Formula; Space group; Functional; Result; experiment
TeSe3; R-3c; PET-MAD-S 1.6 (machine-learned potential); V/N 25.0 Å³ per atom; -
BaNbO2N; P4mm; HSE06; theoretical bandgap energy 2.74 eV; BaNbO2N (Pm-3m): band gap 2.0 eV (powder, diffuse reflectance)
NiBO3; R-3c; r2SCAN+rVV10; ΔEf -1.82 eV/atom; -
CsCl-type RhSi; -; r2SCAN; net spin moment 0.00 μ_B/atom; -
Mo2AsSb; P-6m2; PET-OMAD-S (machine-learned potential); ΔEf -0.06 eV/atom; -
CaTaF7; Imma; HSE06; net spin moment 0.00 μ_B/atom; -
K2Ba4Si2O9; I4/m; r2SCAN; "theoretical density 4.60 g/cm3; atomisation energy per atom 5.51 eV/atom"; -
Fe7RhN; P4/mmm; r2SCAN; "largest site-resolved magnetic moment 3.15 μB; net magnetization 2.35 T; absolute value of the spin polarization at EF 29 %; min(E_non-FM) − EFM 6 meV per magnetic atom"; -